{"compound": "MgNiZn2", "space_group": "Fm-3m, #225", "method": "r2SCAN meta-GGA", "density [g/cm3]": 6.52, "cohesive energy [eV atom⁻¹]": 2.46, "Fermi-level density of states [per eV per atom]": 0.34}
{"compound": "Cs2BiReO6", "space_group": "R3", "method": "HSE06 hybrid DFT", "theoretical minimum vertical gap between the valence and conduction bands [eV]": 3.89}
{"compound": "ReBe2", "space_group": "P6_3/mmc, #194", "method": "DFT (PBE)", "theoretical band gap [eV]": 0.00}
{"compound": "Mn2ZnAs2", "space_group": "Cm, #8", "method": "r2SCAN meta-GGA", "largest atomic magnetic moment [μ_B]": 4.20, "net magnetization [T]": 0.00, "energy change from FM to the most stable non-FM ordering [meV per magnetic atom]": -234}
{"compound": "La2PtGe6", "space_group": "Amm2, #38", "system": "compare: mixture", "method": "RPBE against the same mixture", "energy above the competing-phase mixture (RPBE) [meV atom⁻¹]": 72}
{"compound": "zinc-blende CdSe", "method": "DFT (PBEsol)", "atomic volume [Å^3/atom]": 28.2, "experimental value": "CdSe (P63mc): volume 28.05 Å³/atom (diffraction)"}
{"compound": "SbAs3Se6", "space_group": "P1, #1", "method": "r²SCAN+rVV10", "net magnetization [Bohr magnetons per atom]": 0.00}
{"compound": "V7O3", "space_group": "C2/m, #12", "method": "r2SCAN meta-GGA", "net magnetization [Bohr magnetons per atom]": 0.00}
{"compound": "ordered Mg0.75Zn0.25S", "space_group": "C2/m, #12", "method": "r2SCAN meta-GGA", "remark": "doubtful", "hole eff. mass (directional harmonic avg.) [mₑ]": 0.729}
{"compound": "BiSbSeTe2", "space_group": "R3m, #160", "system": "isolated sheet, N = 2 layers", "method": "PET-OMAD-S+D3(BJ) (machine-learned potential)", "energy of cleavage [J/m^2]": 0.78}
{"compound": "Na3PO4", "space_group": "P2_1/m, #11", "method": "r2SCAN meta-GGA", "net magnetization [Bohr magnetons per atom]": 0.00}
{"compound": "LaYO3", "space_group": "P3m1, #156", "system": "pressure: 3 GPa", "method": "r2SCAN meta-GGA", "m_e* [mₑ]": 0.98}
{"compound": "zinc-blende ZnS", "space_group": "F-43m, #216", "system": "(001) biaxial strain, ε = +1.2%", "method": "PBEsol on HSE06 bands with spin–orbit coupling", "μ_n (directional avg., T = 300 K) [cm²/(V s)]": 448.7, "average electron mobility in the strained plane at 300 K [cm²/(V s)]": 450.0, "μ_e,⊥(300 K) along the strain-plane normal [cm²/(V s)]": 446.0, "direction-averaged hole drift mobility at 300 K [cm²/(V s)]": 57.82, "average hole mobility in the strained plane at 300 K [cm²/(V s)]": 52.55, "mobility of holes along the normal to the strained plane at T = 300 K [cm²/(V s)]": 68.34, "experimental value": "unstrained ZnS (cubic, F-43m): hole mobility 0.001 m²/(V s) (298 K); unstrained ZnS (sphalerite, F-43m): electron mobility 180 cm²/(V s) (298 K)"}
{"compound": "ordered W0.5Mo0.5IBr2", "space_group": "C2, #5", "method": "r²SCAN+U", "theoretical band gap [eV]": 2.55}
{"compound": "Ba2TiSnO6", "space_group": "Amm2", "method": "r2SCAN meta-GGA", "density [g/cm3]": 6.55, "decomposition energy (negative if stable) [meV atom⁻¹]": 0, "cohesive energy [eV atom⁻¹]": 5.84}
{"compound": "Mg2PoTe", "space_group": "P3m1, #156", "method": "r2SCAN meta-GGA", "net magnetization [Bohr magnetons per atom]": 0.00}
{"compound": "GdSb2O4Cl", "space_group": "P4/mmm", "method": "r²SCAN+rVV10", "net magnetization [Bohr magnetons per atom]": 0.00}
{"compound": "CaHfO2I2", "space_group": "P4mm", "system": "at 2 GPa", "method": "HSE06@PBE", "theoretical band gap [eV]": 2.12}
{"compound": "K2LiRhF6", "space_group": "Fm-3m, #225", "method": "r2SCAN meta-GGA", "theoretical band gap [eV]": 2.56}
{"compound": "Ru", "system": "pressure: 9 GPa", "method": "DFT (PBEsol)", "relative volume change [%]": -2.400}
{"compound": "V2O5", "space_group": "P2_12_12_1, #19", "method": "r2SCAN meta-GGA", "atomic volume [Å^3/atom]": 13.3, "experimental value": "V2O5 (Pmmn): volume 12.65 Å³/atom (diffraction)"}
{"compound": "BaInSn4", "space_group": "P6/mmm, #191", "method": "r2SCAN meta-GGA", "density [g/cm3]": 6.59, "decomposition energy (negative if stable) [meV atom⁻¹]": 73, "cohesive energy [eV atom⁻¹]": 3.21, "Fermi-level density of states [per eV per atom]": 0.44}
{"compound": "calcite CaCO3", "space_group": "R-3c, #167", "system": "under uniaxial strain of +1.5% in the [0001] direction", "method": "r2SCAN meta-GGA", "remark": "doubtful", "m_e* [mₑ]": 1.86}
{"compound": "Heusler YCu2In", "method": "DFT (PBEsol)", "D(E) averaged from about 0.2 eV below to about 0.2 eV above E_F [states/eV per atom]": 0.342, "mean magnitude of the group velocity on the Fermi surface [10⁵ m/s]": 6.759, "G_Hill [GPa]": 42.83, "Hill Young's modulus E_H [GPa]": 112.1, "elastic stiffness coefficient c11 [GPa]": 142.3, "elastic stiffness coefficient c12 [GPa]": 75.14}
{"compound": "Ge5As4", "space_group": "C2/m", "method": "r2SCAN meta-GGA", "density [g/cm3]": 4.65, "decomposition energy (negative if stable) [meV atom⁻¹]": 21, "cohesive energy [eV atom⁻¹]": 3.46}
{"compound": "PtPoO4", "space_group": "C2/c", "method": "r²SCAN+rVV10", "formation energy per atom [eV atom⁻¹]": -0.91}
{"compound": "inverse spinel CuCo2O4", "space_group": "Imma, #74", "method": "r²SCAN+rVV10", "density [g/cm3]": 6.12, "decomposition energy (negative if stable) [meV atom⁻¹]": 85, "cohesive energy [eV atom⁻¹]": 4.79}
{"compound": "TiMoN", "space_group": "I4_1md, #109", "method": "DFT (PBE)", "atomic volume [Å^3/atom]": 12.2}
{"compound": "MoTcO4Cl2", "space_group": "P2_1/m, #11", "method": "r²SCAN+rVV10", "formation energy per atom [eV atom⁻¹]": -1.66}
{"compound": "IrTeI", "space_group": "C2/m, #12", "method": "HSE06 hybrid DFT", "theoretical band gap [eV]": 1.40}
{"compound": "Zn2InSc3O8", "space_group": "R-3m, #166", "method": "MACE-MPA-0 (machine-learned potential)", "atomic volume [Å^3/atom]": 12.5}
{"compound": "BiSI", "space_group": "F-43m, #216", "method": "r2SCAN meta-GGA", "r2SCAN electronic dielectric constant": 6.48}